DFT results

DFT (PBE) predicts that the (10-10) surface plane of zincite (zinc(II) oxide) (slab thickness = 11.4 Å) has a mean distance to the nearest neighbour of 1.944 Å, a distance between the film's outermost nuclei of 9.492 Å and a shortest distance between two atoms of 1.866 Å.

r2SCAN+rVV10 gives Ti2O3(C2O4) [P2/m] a lowest optical vibration of 151 cm⁻¹, a highest vibration at Γ, with the longitudinal shift of 1655 cm⁻¹, a total width of the hyperbolic ranges of 859 cm⁻¹ and a lowest polar vibration of 161 cm⁻¹.

DFT (PBE) predicts that Cu1 In1 [P4/nmm] (lattice fixed to that of TiCu) has a density of states within about 0.2 eV of the Fermi level of 0.286 states/eV per atom and a mean Fermi velocity of 9.865 10⁵ m/s.

PBEsol with the coupling to phonons predicts that Br2 C1 Ti2 [P-3m1] has a Sommerfeld coefficient γ of 3.20 mJ/(mol K²).

r2SCAN+U predicts that Mg2 Mn1 O6 W1 [R3] has an energy of formation of -2.55 eV per atom.

DFT (PBEsol) predicts that TaWGe4 [P4/mmm] has a volume of 15.4 Å³ per atom.

r2SCAN meta-GGA gives Na2CdSbS4 [P2] a density of 3.60 g/cm³ and a cohesive energy of 3.02 eV/atom.

Experimentally, YOF (R-3m) has a volume of 13.10 Å³/atom (diffraction). r2SCAN+D4 predicts that yttrium oxide fluoride [P-3m1] has a volume of 13.8 Å³ per atom.